First-principles data

In experiments on MoB (phase not stated) at ambient pressure, the Sommerfeld coefficient is 2.32 mJ/(mol K²). According to PBEsol+DMFT, MoB [I41/amd] (at 2 GPa) has a Sommerfeld coefficient γ of 1.616 mJ/(mol K²).

According to PBEsol+DMFT, La$_2$TiNbGe$_2$ [P-4m2] has a Sommerfeld coefficient γ of 17.838 mJ/(mol K²).

According to PBEsol+DMFT, HfTiVSe6 [Cm] (+3% uniaxial strain along [010], other dimensions held) has a Sommerfeld coefficient γ of 47.016 mJ/(mol K²).

According to PBEsol+DMFT, LaNiGe [P4/nmm] has a Sommerfeld coefficient γ of 7.464 mJ/(mol K²).

According to PBEsol+DMFT, HfTiAu$_2$ [P4mm] has a Sommerfeld coefficient γ of 5.336 mJ/(mol K²).

At the PBEsol+DMFT level, Ta3Ti3Ge2 [R32] (1 + 1 superlattice) shows a Sommerfeld coefficient γ of 27.120 mJ/(mol K²).

At the PBEsol+DMFT level, TaRhCoZn [F-43m] ((110) in-plane biaxial strain of +1.2%) shows a Sommerfeld coefficient γ of 13.392 mJ/(mol K²).

According to PBEsol+DMFT, CoPt [P-3m1] ((0001) in-plane biaxial strain of -0.5%) has a Sommerfeld coefficient γ of 43.12 mJ/(mol K²).

According to PBEsol+DMFT, YTiPt$_2$ [P4/mmm] (in the YHfPt$_2$ lattice) has a Sommerfeld coefficient γ of 8.028 mJ/(mol K²).

At the PBEsol+DMFT level, VHfCN [I41md] shows a Sommerfeld coefficient γ of 7.764 mJ/(mol K²).

According to PBEsol+DMFT, DyRu2Si2 [Fmmm, no. 69] has a Sommerfeld coefficient γ of 5.695 mJ/(mol K²).

According to PBEsol+DMFT, Hf$_2$Co$_6$B [Fm-3m] ((001) in-plane biaxial strain of -1.5%) has a Sommerfeld coefficient γ of 32.157 mJ/(mol K²).

According to PBEsol+DMFT, VAu [P4/nmm] has a Sommerfeld coefficient γ of 14.812 mJ/(mol K²).

According to PBEsol+DMFT, Pd$_3$Cd [Pm-3m] has a Sommerfeld coefficient γ of 6.552 mJ/(mol K²).

According to PBEsol+DMFT, PtCuO$_4$ [I4$_1$md] has a Sommerfeld coefficient γ of 11.676 mJ/(mol K²).

At the PBEsol+DMFT level, Rh5Pb [R32] shows a Sommerfeld coefficient γ of 30.756 mJ/(mol K²).

At the PBEsol+DMFT level, D022 VPt$_3$ [I4/mmm] ((100) in-plane biaxial strain of +1.5%) shows a Sommerfeld coefficient γ of 17.472 mJ/(mol K²).

Experiment gives MoP (P-6m2) a Sommerfeld coefficient of 2.38 mJ/(mol K²) (from the heat capacity, on a single crystal). At the PBEsol+DMFT level, hexagonal molybdenum phosphide (MoP) shows a Sommerfeld coefficient γ of 2.012 mJ/(mol K²).

According to PBEsol+DMFT, the (100) surface of WTiSiGe3 [C2] (6.3 Å film) has a Sommerfeld coefficient γ of 10.620 mJ/(mol K²).

According to PBEsol+DMFT, CoPdAgIn [Pmmm] has a Sommerfeld coefficient γ of 125.76 mJ/(mol K²).

According to PBEsol+DMFT, NdRh6Ge4 [P-6m2, no. 187] has a Sommerfeld coefficient γ of 10.36 mJ/(mol K²).

At the PBEsol+DMFT level, Ti$_2$Au$_3$ [Cmcm] shows a Sommerfeld coefficient γ of 41.080 mJ/(mol K²).

According to PBEsol+DMFT, Ni$_5$Al$_3$ [Cmmm] has a Sommerfeld coefficient γ of 12.432 mJ/(mol K²).

According to PBEsol+DMFT, TiZrSn$_2$Sb$_2$ [P4mm] has a Sommerfeld coefficient γ of 7.356 mJ/(mol K²).